First-principles data

[HSE12] CuIn2PSe2 (I-4m2), (100) surface, 4.1 Å film: calculated smallest direct gap = 1.714 eV
[GW (G0W0 from r²SCAN)] Si₇Ge₉ (P3m1, No. 156), uniaxial [0001] strain of +2.4%, laterally clamped: calculated smallest direct gap = 1.165 eV
[DD-PBE0] CBrN (I4mm, No. 107), at 2 gigapascals: calculated smallest direct gap = 7.593 eV, median energy of optical excitations = 11.93 eV
[DFT-r2SCAN] NiNa₃O₂ (P4₂/mnm, No. 136), spins antiparallel between neighbouring (001) planes: calculated smallest direct gap = 0.779 eV
[DFT-PBEsol] Sc2InN3 (Cmcm), (001) surface, 9.1 Å film: calculated smallest direct gap = 1.590 eV
[DFT-r2SCAN] KLuO₂ (R3̄m, No. 166): calculated smallest direct gap = 1.253 eV
[DFT-r2SCAN] Cu2HgGeS3Te (Cm): calculated smallest direct gap = 0.203 eV
[v2-sregTM] In2SnS5 (P1): calculated smallest direct gap = 1.753 eV
[DD-PBE0] Hf₂CaSrO₆ (Imm2, No. 44): calculated smallest direct gap = 6.443 eV
[HISS+SOC] CuInTe₂ (copper indium telluride) (I4̄2d, No. 122): calculated smallest direct gap = 1.037 eV; vs measured: band gap = 1.06 eV
[DD-RSH-CAM] HOF (P2₁2₁2₁, No. 19), at 1 gigapascals: calculated smallest direct gap = 11.86 eV
[PBE0-1/3] CuAlSe₂ (copper aluminum diselenide) (P4₂/m, No. 84): calculated smallest direct gap = 5.425 eV; vs measured: CuAlSe2 (I-42d): band gap = 2.67 eV (295 K)
[DFT-r2SCAN] Zn₄CdO₅ (I4/mmm, No. 139): calculated smallest direct gap = 2.179 eV
[HSE06+D3(BJ)] C₂H₄O₂SSe (Pc, No. 7), at 6 gigapascals: calculated smallest direct gap = 4.214 eV, directional harmonic mean hole mass ⟨1/m_h*⟩⁻¹ = 1.087 mₑ
[HSEsol] Tl₂BeGeTe₄ (I4̄2m, No. 121), (001) surface, 16.4 Å thin film: calculated smallest direct gap = 0.838 eV
[DD-r²SCANH] SrO₂ (strontium peroxide) (Pnma, No. 62), at 10 gigapascals: calculated smallest direct gap = 7.689 eV
[r²SCAN+D3(BJ)] CBr₄ (carbon tetrabromide) (I4̄2m, No. 121), at 1 gigapascals: calculated smallest direct gap = 2.827 eV
[r²SCAN+D3(BJ)] Sc₂LuMg₃N₃O₃ (C2/m, No. 12): calculated smallest direct gap = 1.121 eV
[WC] Ga₃InP₂As₂ (P3m1, No. 156), at 4 gigapascals: calculated smallest direct gap = 0.645 eV
[DD-RSH-CAM] NaRb₂P (P6₃/mmc, No. 194), (0001)-plane biaxial strain: +1.5%, cell clamped out of plane: calculated smallest direct gap = 1.071 eV
[GW (G0W0 from r²SCAN)] Bi₂Sb₄Se₉ (P1̄, No. 2): calculated smallest direct gap = 0.327 eV
[DFT-HSE06] wurtzite magnesium telluride, +1.5% biaxial strain parallel to (0001): calculated smallest direct gap = 3.121 eV, E_strain = 2.988 meV per atom, mean biaxial stress (tension positive) = 0.954 GPa; vs measured: unstrained MgTe (β, wurtzite, P63mc): band gap = 3.49 eV (direct)
[PBEsol+D3] rhombohedral perovskite lanthanum aluminate: calculated smallest direct gap = 3.822 eV; vs measured: band gap = 5.6 eV (perovskite)
[evGW0@r²SCAN] AlB₂N₃ (P3m1, No. 156), +2% biaxial strain parallel to (112̄0): calculated smallest direct gap = 5.918 eV